DFT results

Q: What does DFT-r2SCAN give for neutral antisite In on the Na sublattice in I4 In2 K1 Na1 (No. 10) (32-atom cell)?
A: The theoretical widest band gap in the vicinity of the Fermi level is 2.445 eV and the theoretical ε(lowest unoccupied) − ε(highest occupied) is 2.445 eV.

Task: estimate the DFT-HSE06 result for La2 O3 (No. 62).
Answer: theoretical bandgap energy 3.86 eV
Experiment gives La2 O3 (P-3m1) a band gap of 5.5 eV.

Q: What does DFT-r2SCAN give for Ga2 In1 Sc2 (No. 127)?
A: The Drude plasma frequency is 3.51 eV, the vF,rms is 4.02 ×10⁵ m/s, the bulk resistivity × electron mean free path is 17.2 ×10⁻¹⁶ Ω m², the lowest plasma frequency ωp is 3.25 eV, the largest principal plasma frequency is 3.63 eV and the best-axis ρλ is 16.5 ×10⁻¹⁶ Ω m².

Q: What does r²SCAN+rVV10 give for Nb5 Ta1 Te12 (No. 12)?
A: The density of electronic states at εF is 0.57 per eV per atom.

Task: estimate the r²SCAN+rVV10 result for Rh1 Te1 Tm1 (No. 216).
Answer: average volume per atom 21.8 Å³/atom

Task: estimate the mBEEF result for Cr1 Ir6 Mo2 Zn3 (No. 65).
Answer: average volume per atom 13.6 Å³/atom

Q: What does r²SCAN with HSE06 band edges give for a Pm-on-Dy substitution in Cl1 Dy1 Mo1 O4 (No. 12) (in the growth that favours it most)?
A: The energy of formation for net charge 0 with the electron chemical potential at the VBM is -0.02 eV.

Task: estimate the r²SCAN+rVV10 with HSE06 band edges result for monolayer α-In2Se3 (octahedral In down) on Zn(10-10) (remark: this method failed a lab check: a barrier's change between two contacts, against spectra).
Answer: φBn -0.543 eV and φBp 2.081 eV

Task: estimate the DFT-r2SCAN result for Ba1 Ge2 O5 (No. 64).
Answer: ∂Pa/∂T at constant strain at room temperature 3.5 MPa/K, ∂Pb/∂T at constant strain at room temperature 3.0 MPa/K and thermal pressure coefficient along the c axis at room temperature 3.1 MPa/K

Task: estimate the DFT-r2SCAN result for Ag2 F6 Sn1 (No. 14).
Answer: elastic constant C44 8.0 GPa, elastic constant C55 7.9 GPa, elastic constant C66 6.7 GPa, elastic constant C15 4.8 GPa, elastic constant C25 3.3 GPa and elastic constant C35 2.2 GPa

Q: What does DFT-r2SCAN give for Al2 Ga1 Ni6 (No. 164)?
A: The density of electronic states at εF is 0.63 per eV per atom.

Task: estimate the DFT-r2SCAN result for Ge4 Pd3 Y2 Zn1 (No. 115).
Answer: electron occupation of the 4s subshell per germanium atom 1.4, centre of gravity of the occupied Ge 4s states with respect to the Fermi energy -8.98 eV, electron occupation of the 4p subshell per germanium atom 3.0 and centre of gravity of the occupied Ge 4p states with respect to the Fermi energy -3.38 eV

Q: What does DFT-PBEsol give for HgAsP (R3m)?
A: The Hill shear modulus is 12.19 GPa, the aggregate Young's modulus Y (VRH) is 31.49 GPa, the elastic modulus C11 is 91.31 GPa, the elastic modulus C12 is 22.95 GPa, the elastic modulus C13 is 14.95 GPa and the elastic modulus C33 is 16.43 GPa.

Q: What does DFT-r2SCAN give for Mg2 Pd2 Zn15 (No. 166)?
A: The CIE 1976 lightness is 89, the a* (CIELAB colour) is 0.00, the CIELAB b* is 1 and the C* (CIELAB color) is 1.

Q: What does r²SCAN+rVV10 give for Ba1 S4 Y2 (No. 62) (at 300 K)?
A: The lattice thermal conductivity along the a axis is 2.6 W m-1 K-1, the b-axis lattice thermal conductivity is 5.2 W m-1 K-1 and the c-axis phonon thermal conductivity kph is 2.6 W m-1 K-1.

Task: estimate the BEEF-vdW result for Ge2 Ir1 Nb2 (No. 127).
Answer: DOS near EF (about ±0.2 eV) 0.877 states/eV per atom

Task: estimate the DFT-HSE06 result for 2H-AgAlO₂ (-1% biaxial strain in the (0001) plane).
Answer: theoretical bandgap energy 2.87 eV
Measurements on unstrained AgAlO2 (Pna21) find a band gap of 2.95 eV (powder).

Task: estimate the r²SCANh result for Cd1 Ge2 P4 Zn1 (No. 82).
Answer: E_form -0.23 eV atom⁻¹

Q: What does r²SCAN+rVV10 give for Ba8 Bi4 O3 (No. 139)?
A: The Drude plasma frequency is 1.88 eV, the vF,rms is 2.77 ×10⁵ m/s, the bulk resistivity × electron mean free path is 42.4 ×10⁻¹⁶ Ω m², the lowest plasma frequency ωp is 0.73 eV, the largest principal plasma frequency is 2.25 eV and the best-axis ρλ is 30.0 ×10⁻¹⁶ Ω m².

Task: estimate the DFT-r2SCAN result for Pd2Pt3Zn (Fddd).
Answer: avg. Bader charge (Pd) -0.02 e, avg. Bader charge (Pt) -0.23 e and avg. Bader charge (Zn) 0.71 e

Q: What does DFT-r2SCAN give for Mg3 Ni1 Pt12 (No. 123)?
A: The d ln M/d ln V is 2.09 and the bulk modulus (K) is 215 GPa.

Q: What does r²SCAN + spin-orbit coupling give for Au1 Se3 Sn1 Y1 (No. 62)?
A: The magnitude of the valence-band spin splitting is 0.00 meV, the spin-splitting parameter α of the valence band is 0.00 eV Å, the spin splitting of the conduction band is 0.00 meV and the CB spin-splitting coefficient α is 0.00 eV Å.

Task: estimate the DFT-r2SCAN result for Ca2 Mg1 S4 Sc1 (No. 10).
Answer: Ca 3d projected DOS at the Fermi level (states/eV per Ca atom) 0.28, Sc 3d projected DOS at the Fermi level (states/eV per Sc atom) 1.41 and S 3p projected DOS at the Fermi level (states/eV per S atom) 0.033

Task: estimate the DFT-HSE06 result for BaY2Ge3O10 (P21/m).
Answer: theoretical bandgap energy 5.51 eV